GaAlB2O6 (P21/c) | DFT (r2SCAN) | total magnetic moment per atom 0.00 μ_B/atom
hcp palladium | DFT (r2SCAN) | average Pd Bader charge 0.00 e
SrY2Ag (P4mm) | DFT (r2SCAN) | volume magnetization μ_0M 0.16 T | spin polarisation P(E_F) 33 %
tetragonal Ag5AuF8 (I-4) | DFT (r2SCAN) | heat of formation -1.17 eV/atom
tetragonal KAlSiO4 (I-4) | MACE-MPA-0 (machine-learned potential) (remark: without LO-TO splitting) | maximum zone-center phonon frequency (no LO-TO splitting) 988 cm-1
tetragonal cesium lead bromide (I4/mcm), +0.8% equibiaxial strain in (110) | hybrid DFT (HSE06) | calculated minimum direct band gap 2.515 eV
tetragonal La2Sc2O (P4/mmm) | DFT (r2SCAN) | plasma energy 3.57 eV | Fermi velocity v_F (rms) 4.23 ×10⁵ m/s | product of electrical resistivity ρ and carrier mean free path λ 17.1 ×10⁻¹⁶ Ω m² | lowest free-carrier plasma energy 3.35 eV | maximum Drude plasma frequency 3.96 eV | product of resistivity and electron mean free path along the most favourable axis 15.3 ×10⁻¹⁶ Ω m²
Ni2Ge (Pnma), dilute Sb solute | DFT (r2SCAN) (remark: it replaces Ge) | solution energy E_sol at solute saturation 0.88 eV | misfit volume ΔV 7.1 Å³ per solute atom
trigonal PdInSb (P3m1) | hybrid DFT (HSE06) | calculated band gap 0.00 eV
tetragonal Cd4TeSeS2(102) slab (I-4) | r2SCAN+rVV10 | surface ionization energy (IE) calculated with a semilocal XC functional 5.93 eV | depth of the conduction band minimum below the vacuum level in semilocal DFT 4.76 eV
Co55Al18Sc5B22 metallic glass (at.%) | DFT (r2SCAN) (remark: a learned potential made the glass) | isochoric specific heat capacity from harmonic phonons at 500 K 0.555 kJ/(kg K) | isochoric specific heat capacity from harmonic phonons at 600 K 0.566 kJ/(kg K)
cubic TaPt3 (Pm-3m) | DFT-LDA | atomic volume 15.1 Å³ per atom; vs experiment: TaPt3 (Pmmn): volume = 15.39 Å³/atom (diffraction)
PbF2(110) (Fm-3m) covered by Ag(110) (Fm-3m) | r2SCAN+rVV10 (remark: this method failed a lab check: work of separation) | interface separation energy 0.694 J m-2
Sr2Zn3O5 (Immm), (010) surface, 6.3 Å film | hybrid DFT (HSE06) | surface EA 2.59 eV
monoclinic Cs3Nb2AsSe11 (Cc) | r2SCAN+rVV10 | NN Nb–Se separation 2.35 Å | shortest Se–Se distance 2.35 Å | NN As–Se separation 2.39 Å | NN Cs–Se separation 3.45 Å
orthorhombic CsMnHfS3 (Cmcm) | DFT (r2SCAN) | N(E_F) including spin-orbit coupling 0.21 per eV per atom
orthorhombic TaAl2W6Ti3 (Imm2) | EAM (force field) (remark: doubtful: it relaxed to a cell whose proportions differ from the given one's by over 8%) | transverse acoustic velocity v_T in polycrystalline form 2.573 km/s | Debye characteristic temperature from elastic data 334.9 K
orthorhombic SrCaSn2O6 (Pmn2_1) | DFT (r2SCAN) | per-axis rms displacement of Sr atoms from equilibrium at 0 K 0.039 Å | per-axis rms displacement of Ca atoms from equilibrium at 0 K 0.049 Å | per-axis rms displacement of Sn atoms from equilibrium at 0 K 0.029 Å | per-axis rms displacement of O atoms from equilibrium at 0 K 0.057 Å
cubic Al3BN4 (P-43m) | DFT (PBEsol) | calculated minimum direct band gap 3.249 eV
rhombohedral PbSnSSe (R3m), ε_[1-100] = +0.8%, uniaxial | DFT (r2SCAN) | atomic volume 27.2 Å³ per atom
hexagonal erbium trihydride | DFT (PBEsol) | DOS within ~0.4 eV of E_F 0.908 states/eV per atom | near-E_F spin polarization -94.26 % | max. atomic spin moment m_s 2.755 μ_B
In3.833Sc2.167WO12 (R-3), random solid solution | hybrid DFT (HSE06) | calculated band-gap energy (incl. SOC) 4.32 eV
tetragonal ZrTiPt2Si2 (P-4m2) | DFT (r2SCAN) | atomic volume 17.9 Å³ per atom
hexagonal BaHfSi3O9 (P-6c2) | GW (G0W0@r2SCAN) | calculated direct band gap 7.87 eV | QP weight at the VBM 0.80 | quasiparticle weight at the conduction band minimum 0.87 | calculated band-gap energy (incl. SOC) 7.65 eV | calculated smallest same-k valence-to-conduction gap with SOC 7.86 eV